Within r²SCAN, intermetallic Hf2RhCu (P4/mmm, #123) (remark: metallic, and in good metals electrons carry most of the heat) is found to have a B/G ratio of 3.47, a longitudinal speed of sound of 4.22 km/s, a transverse speed of sound of 1.93 km/s, a mean sound speed of 2.17 km/s, a Debye temperature T_D of 252 K and an amorphous limit of the lattice thermal conductivity of 0.68 W/(m·K). Within r²SCAN, TiTaFe4 (P-3m1) (remark: metallic, and in good metals electrons carry most of the heat) is found to have a B/G ratio of 1.78, a longitudinal speed of sound of 5.55 km/s, a transverse speed of sound of 3.14 km/s, a mean sound speed of 3.49 km/s, a Debye temperature T_D of 438 K and an amorphous limit of the lattice thermal conductivity of 1.2 W/(m·K). HfAuGa (F-43m) was studied in r²SCAN, where its B/G ratio equals 2.36, its longitudinal speed of sound equals 4.18 km/s, its transverse speed of sound equals 2.17 km/s, its mean sound speed equals 2.43 km/s, its Debye temperature T_D equals 266 K and its amorphous limit of the lattice thermal conductivity equals 0.64 W/(m·K). intermetallic Ti4VFe5 (P4/mmm, #123) was studied in r²SCAN (remark: metallic, and in good metals electrons carry most of the heat), where its B/G ratio equals 1.22, its longitudinal speed of sound equals 5.34 km/s, its transverse speed of sound equals 3.34 km/s, its mean sound speed equals 3.68 km/s, its Debye temperature T_D equals 462 K and its amorphous limit of the lattice thermal conductivity equals 1.2 W/(m·K). Within r²SCAN, intermetallic Ta4Cu3 (P6/mmm, #191) (remark: metallic, and in good metals electrons carry most of the heat) is found to have a B/G ratio of 2.11, a longitudinal speed of sound of 4.78 km/s, a transverse speed of sound of 2.58 km/s, a mean sound speed of 2.87 km/s, a Debye temperature T_D of 346 K and an amorphous limit of the lattice thermal conductivity of 0.90 W/(m·K). Within r2SCAN+U+rVV10, V(BF4)2 (C2/m, #12) is found to have a B/G ratio of 1.90, a longitudinal speed of sound of 3.52 km/s, a transverse speed of sound of 1.96 km/s, a mean sound speed of 2.18 km/s, a Debye temperature T_D of 288 K and an amorphous limit of the lattice thermal conductivity of 0.81 W/(m·K). Within r²SCAN, intermetallic Sc4Mg3Cu (P4/mmm, #123) (remark: metallic, and in good metals electrons carry most of the heat) is found to have a B/G ratio of 1.85, a longitudinal speed of sound of 5.68 km/s, a transverse speed of sound of 3.19 km/s, a mean sound speed of 3.55 km/s, a Debye temperature T_D of 377 K and an amorphous limit of the lattice thermal conductivity of 0.86 W/(m·K). Within r²SCAN, CaLaNi6Pd2B2 (P6/mmm, #191) (remark: metallic, and in good metals electrons carry most of the heat) is found to have a B/G ratio of 2.26, a longitudinal speed of sound of 5.49 km/s, a transverse speed of sound of 2.90 km/s, a mean sound speed of 3.24 km/s, a Debye temperature T_D of 406 K and an amorphous limit of the lattice thermal conductivity of 1.1 W/(m·K). Within r²SCAN, Na2P2S6 (P2_1/m, #11) is found to have a B/G ratio of 2.39, a longitudinal speed of sound of 3.13 km/s, a transverse speed of sound of 1.62 km/s, a mean sound speed of 1.81 km/s, a Debye temperature T_D of 187 K and an amorphous limit of the lattice thermal conductivity of 0.42 W/(m·K). Within r²SCAN, MgSiO3 post-perovskite (Cmcm) is found to have a B/G ratio of 1.73, a longitudinal speed of sound of 9.84 km/s, a transverse speed of sound of 5.62 km/s, a mean sound speed of 6.24 km/s, a Debye temperature T_D of 925 K and an amorphous limit of the lattice thermal conductivity of 2.9 W/(m·K). Measurements on MgSiO3 (Pbca) find a mean speed of sound of 5.376 km/s (measured elastic constants) and a Debye temperature of 732 K (single crystal, from elastic constants, mean sound speed from measured single-crystal elastic constants). Measurements on MgSiO3 (perovskite, Pnma) find a longitudinal speed of sound of 11.04 km/s (298 K, Brillouin scattering) and a transverse speed of sound of 6.69 km/s (298 K, isotropic average). intermetallic Rh5Ga4Sn (P4/mmm, #123) was studied in r²SCAN (remark: metallic, and in good metals electrons carry most of the heat), where its B/G ratio equals 3.32, its longitudinal speed of sound equals 5.09 km/s, its transverse speed of sound equals 2.36 km/s, its mean sound speed equals 2.66 km/s, its Debye temperature T_D equals 327 K and its amorphous limit of the lattice thermal conductivity equals 0.93 W/(m·K). Within r²SCAN, Y3NiAl3Si2 (yttrium nickel aluminum silicide) (P-62m, #189) (remark: metallic, and in good metals electrons carry most of the heat) is found to have a B/G ratio of 1.40, a longitudinal speed of sound of 6.50 km/s, a transverse speed of sound of 3.93 km/s, a mean sound speed of 4.34 km/s, a Debye temperature T_D of 486 K and an amorphous limit of the lattice thermal conductivity of 1.1 W/(m·K).